α-cristobalite SiO2 (P43212): calculated and measured properties

### Thermal expansion at 300 K
| source | value | notes |
|---|---|---|
| DFT-PBEsol | 28.29 10⁻⁶/K | calculated |
| expt. | 12.5 10⁻⁶/K | α-cristobalite, 293 to 373 K |

### Heat capacity at 300 K
| source | value | notes |
|---|---|---|
| DFT-PBEsol | 46.14 J/(K mol SiO2) | calculated |
| expt. | 44.2 J/(mol K) | heat capacity, α-cristobalite |
| expt. | 10.56 cal/(mol K) | heat capacity, cristobalite (low-temperature form), 298 K |
| expt. | 45 J/(mol K) | heat capacity, low cristobalite, 298 K |
| expt. | 44.21 J/(mol K) | heat capacity, α-cristobalite, 298 K |

### Highest zone-center phonon (calculated without LO-TO splitting)
| source | value | notes |
|---|---|---|
| DFT-PBEsol | 1184 cm⁻¹ | calculated |
| DFT-PBE | 1173 cm⁻¹ | calculated |
| DFT (LDA) | 1188 cm⁻¹ | calculated |
| PET-OMAD-S (machine-learned potential) | 1166 cm⁻¹ | calculated |
| expt. | 1196 cm⁻¹ | powder, infrared spectroscopy |

### Debye temperature
| source | value | notes |
|---|---|---|
| PET-OMAD-S (machine-learned potential) | 528.2 K | calculated |
| DFT-PBEsol | 546.2 K | calculated |
| expt. | 475 K | cristobalite, low-temperature limit |

### Young's modulus
| source | value | notes |
|---|---|---|
| DFT-PBEsol | 61.47 GPa | calculated |
| PET-OMAD-S (machine-learned potential) | 53.56 GPa | calculated |
| expt. | 65 GPa | low cristobalite, 296 K |
| expt. | 65.2 GPa | low cristobalite |
| expt. | 65.17 GPa | α-cristobalite, 298 K, isotropic aggregate average from single-crystal elastic constants |

### Volume
| source | value | notes |
|---|---|---|
| Tersoff (force field) | 15.31 Å³/atom | calculated |
| PBE+D3 | 13.28 Å³/atom | calculated |
| PET-OMat-S (machine-learned potential) | 15.26 Å³/atom | calculated |
| non-SCC DFTB (tight binding) | 13.52 Å³/atom | calculated |
| BKS (force field) | 13.18 Å³/atom | calculated |
| MACE-MPA-0 (machine-learned potential) | 15.51 Å³/atom | calculated |
| rigid-ion Morse (force field) | 13.28 Å³/atom | calculated |
| MACE-MPA-0+D3(BJ) (machine-learned potential) | 14.01 Å³/atom | calculated |
| DFT (LDA) | 14.1 Å³/atom | calculated |
| DFT-PBEsol | 14.92 Å³/atom | calculated |
| DFT-PBE | 15.18 Å³/atom | calculated |
| Vashishta (force field) | 13.55 Å³/atom | calculated |
| DFT-r2SCAN | 14.34 Å³/atom | calculated |
| PBE+D3(BJ) | 13.82 Å³/atom | calculated |
| expt. | 14.40 Å³/atom | 338 K, diffraction |

### Entropy at 300 K
| source | value | notes |
|---|---|---|
| DFT-PBEsol | 47.25 J/(K mol SiO2) | calculated |
| expt. | 43.4 J/(mol K) | standard entropy, α-cristobalite, 298 K |
| expt. | 42.7 J/(mol K) | standard entropy, α-cristobalite, 298 K |

### Electronic dielectric constant
| source | value | notes |
|---|---|---|
| DFT-PBE | 2.22 | calculated |
| DFT-PBEsol | 2.254 | calculated |
| DFT (LDA) | 2.315 | calculated |
| expt. | 2.2 | along c |
| expt. | 2.211 | in the basal plane |

### Static dielectric constant
| source | value | notes |
|---|---|---|
| DFT-PBE | 3.996 | calculated |
| DFT (LDA) | 4.114 | calculated |
| DFT-PBEsol | 4.012 | calculated |
| expt. | 3.81 | cristobalite, ceramic, microwave frequency |

### Shear modulus
| source | value | notes |
|---|---|---|
| DFT-PBEsol | 39.78 GPa | calculated |
| PET-OMAD-S (machine-learned potential) | 37.49 GPa | calculated |
| expt. | 39.1 GPa | single crystal, Brillouin scattering |